## SnO (Pmn21, no. 31)
HSE06+D3(BJ) results
calculated VBM–CBM gap: 2.1 eV
experiment: SnO (P4/nmm): band gap = 0.7 eV

## AgVCl6 (R-3, no. 148)
DFT (r2SCAN) results
principal component of the electric field gradient at the chlorine site: 12.3 ×10²¹ V/m²
EFG asymmetry parameter η at the Cl site: 0.32
absolute value of the nuclear quadrupole coupling constant of chlorine: 24.4 MHz
highest Cl NQR frequency: 12.4 MHz

## Rb2Ra2O3 (C2/m, no. 12)
r2SCAN+rVV10 shifted to the HSE06 gap results
long-wavelength index of refraction: 1.94
electronic contribution to the dielectric constant: 3.75
refractive index n (λ = 589 nm): 2.10
birefringence in the long-wavelength limit: 0.207
optical birefringence at 589 nm: 0.267
direct absorption edge (α = 1 μm⁻¹): 2.31 eV

## ZnS2 (Pa-3, no. 205)
optB86b-vdW results
calculated VBM–CBM gap: 1.4 eV
experiment: band gap = 2.7 eV

## BiCdFeO4 (Cmcm, no. 63)
r2SCAN+U results
calculated E_g^dir: 2.13 eV
calculated band gap with SOC: 1.87 eV

## Ga(001) contact to Cu2MgSiS4(110)
r2SCAN+rVV10 with HSE06 band edges results
remark: this method failed a lab check: a barrier's change between two metals on one substrate
n-type barrier height: 1.91 eV
p-type barrier height: 1.20 eV

## FeTi4(PO4)6 (P-1), at 300 K
r2SCAN+U results
median mean free path (MFP) of heat-conducting phonons: 13 nm
median phonon group velocity (heat-carrying modes): 3.3 km/s
median phonon lifetime (heat-carrying modes): 3.5 ps

## quartz (SiO2) (P3221, no. 154), (N_O + N_O) complex
PBE0 results
pairing energy for N_O^× + N_O^• ⇌ (N_O-N_O)^• (> 0 is attractive): 2.23 eV
pairing energy for N_O′ + N_O^× ⇌ (N_O-N_O)′ (> 0 is attractive): 0.28 eV
pairing energy for N_O′ + N_O′ ⇌ (N_O-N_O)′′ (> 0 is attractive): -0.84 eV

## Na4ThMo4O16 (I41/a, no. 88)
r2SCAN with spin–orbit coupling results
SOC-induced valence-band spin splitting: 0.00 meV
valence-band linear Rashba/Dresselhaus spin-splitting coefficient: 0.00 eV Å
spin-orbit-induced spin splitting in the conduction band: 0.00 meV
spin-splitting strength α in the conduction band: 0.00 eV Å

## amorphous Si22Ge20Te58
r2SCAN+rVV10 results
remark: a learned potential made the glass
harmonic specific heat at 500 K: 0.257 J/(g K)
harmonic specific heat at 600 K: 0.259 J/(g K)

## PNO (Cc, no. 9), -1.5% (001) biaxial strain
DFT (PBEsol) results
lowest zone-center optical phonon frequency (negative if imaginary): 216.7 cm^-1
isotropic average of the lattice thermal conductivity tensor at 300 K: 47.30 W/(m·K)
directionally averaged lattice thermal conductivity at 300 K without isotope scattering: 47.35 W/(m·K)

## film of InN(11-20) on SrHBr(001)
r2SCAN+rVV10 results
work of separation: 0.82 J m-2
minimum atom–atom distance between film and substrate: 2.71 Å
interface dipole: -0.36 eV

## AuSb2 (P-3m1)
r2SCAN+rVV10 results
ε″ (interband, 0.5 eV): 65
ε″ (interband, 0.75 eV): 66
ε″ (interband, 1 eV): 61
ε″ (interband, 1.25 eV): 52
ε″ (interband, 1.5 eV): 44
ε″ (interband, 2 eV): 19

## La2AgCuSi2 (P-6m2)
hybrid DFT (HSE06) results
lowest zone-center optical phonon frequency (negative if imaginary): 33.84 cm^-1

## Nb3AuC (Cmcm, no. 63)
DFT (r2SCAN) results
unscreened free-electron (Drude) plasma energy: 2.96 eV
minimum unscreened ħω_p over polarizations: 2.13 eV
ħω of the lowest plasmon: 16.78 eV
solar absorptance at zero transmittance: 41 %
T_vis of a 10 nm film: 18 %
width of the energy range where the principal components of Re ε differ in sign: 0.00 eV

## IrPtBi4 (P2/m, no. 10)
r2SCAN+rVV10 results
elastic stiffness C11: 85.4 GPa
elastic stiffness C12: 55.0 GPa
elastic stiffness C13: 56.9 GPa
elastic stiffness C22: 80.3 GPa
elastic stiffness C23: 51.7 GPa
elastic stiffness C33: 78.9 GPa

## film of CuAl2(101) on RbI(100)
r2SCAN+rVV10 results
minimum atom–atom distance between film and substrate: 3.12 Å
interface dipole: 1.03 eV

## BaSc4Si5O17 (P21/m)
DFT (r2SCAN) results
volume per atom: 12 Å³ per atom

## Sr(SCN)2 (C2/c, no. 15), point defect Si_N, μ_i fixed by the host's decomposition phases
r2SCAN with HSE06 band edges results
formation energy with the Fermi level at midgap: 7.15 eV

## ordered Ba0.5Ca0.5As (P-6m2, no. 187), [1-100] axis strained uniaxially by -2%
DFT (r2SCAN) results
strain energy: 2.364 meV per atom
uniaxial stress σ (positive in tension): -1.183 GPa

## ThTi2O6 (C2/c, no. 15)
hybrid DFT (HSE06) results
calculated E_g^dir: 5.06 eV
calculated band gap with SOC: 4.87 eV
calculated minimum direct band gap with spin-orbit coupling: 5.00 eV

## Ti2NiZn (Pmma, no. 51)
DFT (r2SCAN) results
density of states at the Fermi energy: 0.60 per eV per atom

## LaMg2Pd (Cmcm, no. 63)
DFT (r2SCAN) results
ε″ (interband, 3 eV): 7.9
ε″ (interband, 5 eV): 6.0

## film of ScAs(100) on TbHg(110)
r2SCAN+rVV10 results
work of separation: 1.55 J m-2
minimum atom–atom distance between film and substrate: 2.88 Å
work function of ScAs minus that of TbHg: 0.62 eV

## cubic Ho2O3
r2SCAN shifted to the HSE06 gap results
direct absorption edge (α = 10 μm⁻¹): 6.46 eV
absorption coefficient at 589 nm from direct transitions: 0.00 per μm
ideal solar cell efficiency for a 0.5 μm thick absorber with direct absorption only: 0.0 %

## Bi2PtO4 (Cmce)
hybrid DFT (HSE06) results
calculated VBM–CBM gap: 0.7 eV

## Ca13Y6F43 (R3, no. 146)
DFT (r2SCAN) results
E_hull: 20 meV per atom
E_coh per atom: 5.74 eV/atom
mass per unit volume: 3.94 g/cm^3

## defect chalcopyrite ZnAl2Te4, point defect Li_Zn
r2SCAN+rVV10 with HSE06 band edges results
(0/-) acceptor level above the valence band: 0.09 eV
(0/-) acceptor level below the conduction band: 2.35 eV

## BaSnS3 (Pnma, no. 62)
HSE06+D3 results
calculated E_g^dir: 1.97 eV
calculated band gap with SOC: 1.72 eV
mass per unit volume: 5.00 g/cm^3
decomposition energy (negative if stable): -31 meV per atom
experiment: BaSnS3 (monoclinic): density = 4.14 g/cm³ (experimental)

## Ag5(BF4)2F4 (P-1)
DFT (r2SCAN) results
net magnetization: 0.0 μB per atom

## cubic Laves phase ZrCo2
hybrid DFT (HSE06) results
density of electronic states g(E) within roughly 0.4 eV on either side of the Fermi level: 0.821 states/eV per atom

## InAl5As6 (C222, no. 21)
DFT (r2SCAN) results
incompressibility: 73 GPa